Calculated properties

We ran DFT (r2SCAN) on orthorhombic La₃Ni₂Pd₂Zn₄ in No. 71 (no spin) and found that its atomic volume is 19.5 A^3/atom.
When LaLiSi in P63/mmc is calculated with PET-OMAD-S (machine-learned potential), the elastic modulus C44 is 37.65 GPa, the Hill-averaged Poisson ratio is 0.244, the longitudinal sound velocity vl (polycrystalline) is 4.684 km s⁻¹, the transverse acoustic velocity vT in polycrystalline form is 2.725 km s⁻¹ and the Debye characteristic temperature from elastic data is 322.0 K.
When tetragonal YRu₂Si₂ in No. 139 is calculated with WC, the near-Fermi-level density of states (DOS, window half-width ≈ 0.2 eV) is 0.534 states/eV per atom.
We ran DFT (LDA) on trigonal Pt₂Al₃ (101̄0) in No. 164 (3.6 Å film) and found that its electron work function is 4.55 eV.
When Si3N4 (amorphous) is measured, the electron mass is 0.5 m_e (film, approximate value). We ran DFT (r2SCAN) on β-Si₃N₄ and found that its me* is 0.50 m_e.
We ran hybrid DFT (HSE06) on Li4TiCuP3 in Imm2 and found that its theoretical min. direct gap is 1.96 eV.
When cubic Cs₂NiF₆ in No. 225 is calculated with DFT (PBEsol), the lowest Γ-point phonon frequency excluding acoustic modes (imaginary reported as negative) is 61.46 cm⁻¹.
When titanite-type CaGe₂O₅ in No. 15 is calculated with an independent-particle absorption spectrum (r²SCAN+rVV10, shifted to HSE06's gap), the 589 nm birefringence is 0.041, the 589 nm refractive index is 1.85 and the theoretical optical absorption edge minus bandgap is 0.42 eV.
We ran DFT (PBE) on cubic BaSrCrRuO₆ in No. 216 and found that its D_calc is 6.40 g/cm³, its signed distance to the hull of all other phases (positive above) is 118 meV/atom and its cohesive energy is 5.39 eV/atom.
Experiment gives PtS (P42/mmc) a volume of 18.36 Å³/atom (diffraction). When tetragonal PtS in No. 131 is calculated with DFT (PBEsol), the atomic volume is 18.3 A^3/atom.
When cubic Cs₂AgBiBr₆ in No. 225 is calculated with DFT (PBEsol), the static relative permittivity is 15.1.
We ran DFT (r2SCAN) on Li2MgHg in Fm-3m and found that its magnetic moment per atom is 0.00 μB per atom.
We ran the Bethe-Salpeter equation (on r²SCAN's bands) on LiScIn2Br6 in Fm-3m (gap: HSE06) and found that its lowest singlet exciton binding energy from the Bethe–Salpeter equation is 0.836 eV, its E(first bright exciton) − E(S1) is 332 meV, its splitting between the lowest singlet and the first non-dark singlet is 332 meV, its total oscillator strength of the lowest bright exciton is 2.10 per nm³, its oscillator strength of the first bright exciton along its strongest polarization direction is 2.1 per nm³ and its ΔEST is 84.2 meV.
When In in Cmce is calculated with optB88-vdW (remark: without LO-TO splitting), the highest optical phonon frequency at Γ is 145 cm⁻¹.
We ran DFT (PBEsol) on TiPdGe in F-43m and found that its lowest Γ-point phonon frequency excluding acoustic modes (imaginary reported as negative) is 208.0 cm⁻¹, its lattice thermal conductivity at 300 K, averaged over x, y and z is 28.70 W/(m·K), its directionally averaged lattice thermal conductivity at 300 K without isotope scattering is 30.56 W/(m·K), its average ε∞ is 21.58, its directionally averaged long-wavelength refractive index is 4.646 and its optical anisotropy Δn (ne − no) is 0.000.
We ran DFT (PBE) on tetragonal Os₄PbB₄ in No. 86 and found that its shear modulus is 95 GPa and its Young's modulus E is 251 GPa.
We ran DFT (r2SCAN) on tetragonal WIr₂Cu in No. 123 and found that its lowest Γ-point phonon frequency excluding acoustic modes (imaginary reported as negative) is 103.7 cm⁻¹.
When orthorhombic NdIr₂PtB₂ in No. 65 is calculated with r²SCAN+rVV10, from the Fermi surface, the average unscreened plasma frequency is 5.10 eV.
We ran DFT (r2SCAN) on PdPt4Cd4 in I4/mmm and found that its atomic volume is 16.8 A^3/atom.
In experiments on MgCO3 (R-3c), the thermal conductivity is 7.95 W/(m K) (polycrystal, 99% dense, 308 K, measured on a machined disk), the thermal conductivity is 5.83 W/(m K) (magnesite) and the thermal conductivity is 5.84 W/(m K) (magnesite, 293 K). We ran DFT (PBEsol) on magnesite (MgCO3) in R-3c and found that its lowest Γ-point phonon frequency excluding acoustic modes (imaginary reported as negative) is 213.2 cm⁻¹, its lattice thermal conductivity at 300 K, averaged over x, y and z is 15.83 W/(m·K), its κph(300 K) perpendicular to the c axis is 15.94 W/(m·K), its c-axis lattice thermal conductivity at 300 K is 15.61 W/(m·K) and its directionally averaged lattice thermal conductivity at 300 K without isotope scattering is 16.17 W/(m·K).
When hexagonal CeIr₃B₂ in No. 191 is calculated with DFT (r2SCAN), the D_calc is 15.04 g/cm³, the cohesive energy is 7.04 eV/atom and the electronic density of states at the Fermi level N(EF) is 0.36 per eV per atom.
When ZnAlSbSe in Pmn21 is calculated with r²SCAN+rVV10, the hole effective mass in the heaviest direction is 9.20 m_e, the density of states effective mass of holes mdh is 0.81 m_e, the VB1–VB2 splitting at the VBM is 1.09 eV, the minimum energy spacing between the highest and second-highest valence bands near the band edge is 0.51 eV and the mean effective mass m* of the heavier charge carrier is 0.32 m_e.
When TlBaBiSnTe5 in Cmc21 is calculated with r²SCAN+rVV10, the D_calc is 6.67 g/cm³, the signed distance to the hull of all other phases (positive above) is 34 meV/atom and the cohesive energy is 3.24 eV/atom.
We ran PET-MAD-S 1.6+D3(BJ) (machine-learned potential) on a two-dimensional crystal of monoclinic WSSe in No. 12 (1 layer) and found that its cleavage energy is 0.45 J/m^2.